DFT results

According to HSE, a vacant As site complexed with C at the As position (Va(As)–C(As)) in zinc-blende gallium arsenide in F-43m, cubic has a metastable (2+/+) charge transition level above the VBM of 0.49 eV, a metastable (2+/+) charge transition level below the CBM of 0.86 eV, a metastable (+/0) charge transition level above the VBM of 0.08 eV, a metastable (+/0) charge transition level below the CBM of 1.27 eV, a metastable (0/-) charge transition level above the VBM of 1.16 eV and a metastable (0/-) charge transition level below the CBM of 0.19 eV.
At the r²SCAN+rVV10 level, tetragonal SnAgCs2Cl6 in I4/mmm, tetragonal shows an optical absorption per unit volume of a small spherical particle in water between 400 and 700 nm of 10 μm²/μm³ and an optical absorption per unit volume of a small spherical particle in water between 700 and 1350 nm of 3.4 μm²/μm³.
At the r²SCAN level, monoclinic Zr5S2 in C2/c, monoclinic shows a bare conduction-electron plasma energy Ep of 2.23 eV, a minimum principal-axis bare plasma energy ħω_p,min of 1.63 eV, an energy of the lowest plasmon mode of 19.25 eV, a solar-weighted absorptance of an optically thick sample of 42 %, a VLT (10 nm film) of 20 % and a hyperbolic bandwidth of 0.00 eV.
According to r²SCAN+U, triclinic Ti8KO16 in P-1, triclinic has a K 3p PDOS per atom integrated over occupied states of 6.0, a normalized first moment of the occupied K 3p projected density of states about EF of -14.25 eV, a Ti 3d PDOS per atom integrated over occupied states of 1.9, a normalized first moment of the occupied Ti 3d projected density of states about EF of -6.13 eV, an O 2p PDOS per atom integrated over occupied states of 4.9 and a normalized first moment of the occupied O 2p projected density of states about EF of -5.43 eV.
At the SevenNet-0 (machine-learned potential) level, orthorhombic PdPt4Fe5 in Pmmm, orthorhombic shows a mean atomic volume of 14.0 Å^3/atom.
According to HSE06 + SOC, AlAs0.1875P0.8125/Al0.625Ga0.375P on AlAs0.5625P0.4375(001) has a CBO (Al0.625Ga0.375P relative to AlAs0.1875P0.8125) of 0.134 eV, a VBO (AlAs0.1875P0.8125 relative to Al0.625Ga0.375P) of -0.154 eV, a calculated energy gap of AlAs0.1875P0.8125 of 2.005 eV and a calculated energy gap of Al0.625Ga0.375P of 1.985 eV.
According to r²SCAN+U, LiNiPO4 in Cmcm has a mean atoms-in-molecules (AIM) charge on Li of 0.91 e, a mean atoms-in-molecules (AIM) charge on Ni of 1.42 e, a mean atoms-in-molecules (AIM) charge on P of 3.87 e and a mean atoms-in-molecules (AIM) charge on O of -1.55 e.
At the r²SCAN+rVV10 level, orthorhombic barium magnesium fluoride (BaMgF4) in Cmcm, orthorhombic shows a mean atomic volume of 13.9 Å^3/atom. When BaMgF4 (Cmc21) is measured, the volume is 14.53 Å³/atom (250 K, diffraction).
According to r²SCAN, tetragonal Zn4AgInLa6 in I4/mmm, tetragonal (+2.4% uniaxial strain along [001], other dimensions held) has a mean NN distance of 3.291 Å, a shortest Ag–neighbor distance in the first coordination shell of 3.412 Å and a largest Ag–ligand distance in the first coordination shell of 3.987 Å.
According to r²SCAN+rVV10, 1T-vanadium diselenide has an average imaginary part of the interband relative permittivity (800–2500 nm) of 16.
According to MACE-MPA-0 (machine-learned potential), trigonal Cd2SnSSe2 in P3m1, trigonal has a lowest Γ-point phonon frequency excluding acoustic modes (imaginary reported as negative) of 36.61 cm⁻¹.
According to r²SCAN, cubic AlCuFe6C in F-43m, cubic has a shear modulus G of 26 GPa and an elastic modulus (E) of 74 GPa.
According to r²SCAN+U, Ba4Nb3VO12 in Im-3m has a bare conduction-electron plasma energy Ep of 2.03 eV, an energy of the lowest plasmon mode of 0.69 eV, a photon-energy span of the clear window above the plasmon of 0.34 eV, a solar-weighted absorptance of an optically thick sample of 72 %, a VLT (10 nm film) of 89 % and an average imaginary part of the interband relative permittivity (800–2500 nm) of 6.2.
According to r²SCAN, tetragonal TiPd2Sb in P4/mmm, tetragonal has an elastic stiffness C11 of 209 GPa, an elastic stiffness C12 of 139 GPa, an elastic stiffness C13 of 113 GPa, an elastic stiffness C33 of 248 GPa, an elastic stiffness C44 of 40.9 GPa and an elastic stiffness C66 of 84.2 GPa.
At the HSE level, rhombohedral Pb3SnSeTe3 in R3m, rhombohedral shows a calculated band gap of 0.65 eV.
According to r²SCAN, the (100) surface of TaMn2Pd9 in P4/mmm has a surface formation energy of 1.87 J/m^2.
According to r²SCAN+U shifted to the HSE06 gap, cubic NiZnRb2F6 in Fm-3m, cubic has an optical absorption edge at 10 μm⁻¹ (direct transitions only) of 7.05 eV, a direct absorption coefficient at 589 nm of 0.00 per μm and an ideal solar cell efficiency for a 0.5 μm thick absorber with direct absorption only of 0.0 %.
At the r²SCAN+D3(BJ)-ATM level, cubic ordered Ba0.25Sr0.75O in Pm-3m, cubic shows a formation energy per atom of -2.94 eV/atom.
At the r²SCAN level, omega-iron shows a bare conduction-electron plasma energy Ep of 6.75 eV, a minimum principal-axis bare plasma energy ħω_p,min of 6.37 eV, an energy of the lowest plasmon mode of 9.32 eV, a −ε1/ε2 at 633 nm of 0.03, a solar-weighted absorptance of an optically thick sample of 36 % and a VLT (10 nm film) of 21 %. In the lab, Fe (Im-3m) shows a plasma energy of 4.1 eV.
According to r²SCAN, Ba4LaIn5 in P4/mmm has a calculated band gap of 0.00 eV.
At the r²SCAN level, monoclinic Sn2Ru2YLa in Cm, monoclinic shows a bulk modulus K of 78 GPa.
According to r²SCAN, trigonal AlPd3Li2 in P-3m1, trigonal has an electric field gradient Vzz at Li of 0.00 ×10²¹ V/m², an electric field gradient Vzz at Al of -0.16 ×10²¹ V/m², an Al-site field-gradient asymmetry parameter of 0.00, a magnitude of CQ(Al) of 0.563 MHz and a highest pure quadrupole resonance frequency of aluminum of 0.169 MHz.
At the LDA level, monoclinic WSrMg2O6 in C2/m, monoclinic shows a bulk modulus K of 133 GPa.
According to r²SCAN, tetragonal V2CsS2O in P4/mmm, tetragonal has an electronic density of states near the Fermi level (within about 0.4 eV) of 0.301 states/eV per atom and a largest local spin magnetic moment μ_spin of 1.735 μ_B.
At the HSE level, a neutral vacant Ge site (Va(Ge)) in tetragonal RuFeLaGe2 in I-4m2, tetragonal (25-atom cell) shows an electronic density of states near the Fermi level (within about 0.4 eV) of 0.410 states/eV per atom, an electron spin polarization in an energy window around EF of 12.31 %, a net spin magnetic moment per cell of 12.34 μ_B and a largest local spin magnetic moment μ_spin of 3.124 μ_B.
At the r²SCAN level, hcp aluminum (at 300 K) shows a median mean free path of heat-carrying phonons of 6.6 nm, a median speed of heat-carrying phonons of 3.3 km s⁻¹ and a τ_median of heat-conducting phonons of 1.6 ps.
At the r²SCAN+rVV10 level, rhombohedral Tl4KRb3Cl8 in R-3m, rhombohedral shows a phonon cutoff frequency of 183 cm⁻¹, a maximum ωLO(Γ) of 183 cm⁻¹, a phonon band center of 88 cm⁻¹, a Debye temperature ΘD based on the mean phonon frequency ⟨ω⟩ of 169 K, a largest phonon band gap of 0 cm⁻¹ and a zero-point vibrational energy of 16.3 meV/atom.
At the G0W0@r²SCAN level, cubic InY3N in Pm-3m, cubic shows an inelastic lifetime τ of 2 eV electrons in the G0W0 approximation of 3.7 fs, a single-shot GW inelastic MFP of excited electrons at 2 eV of 1.3 nm, a single-shot GW inelastic MFP of excited electrons at 5 eV of 0.5 nm, a hot-hole lifetime at 2 eV (G0W0) of 6.4 fs and a hole λ_inel (2 eV, G₀W₀) of 2.3 nm.
According to HSE, tetragonal NiCs2BrCl5 in I4mm, tetragonal (-1.2% biaxial strain in the (001) plane) has an electron effective mass of 1.16 m₀.
At the SevenNet-0 (machine-learned potential) level, tetragonal GaCd2LiS4 in I-42m, tetragonal shows a single-crystal elastic constant C44 of 24.92 GPa, a polycrystalline Poisson's ratio ν (Hill average) of 0.320, a vL (polycrystal) of 4.101 km s⁻¹, a speed of sound (shear waves, polycrystal) of 2.108 km s⁻¹ and a Debye temperature from elastic constants of 245.9 K.
At the HSE level, Cl at the O position (Cl(O)) in monoclinic ZrPO4F in C2/c, monoclinic (site 8f at 0.16 0.01 0.41) shows a (+/-) charge transition level above the VBM of 4.65 eV and a (+/-) charge transition level below the CBM of 1.48 eV.
At the r²SCAN+rVV10 level, monoclinic AsP3 in Pm, monoclinic shows an averaged As self-IFC of 129 N/m and an averaged P self-IFC of 138 N/m.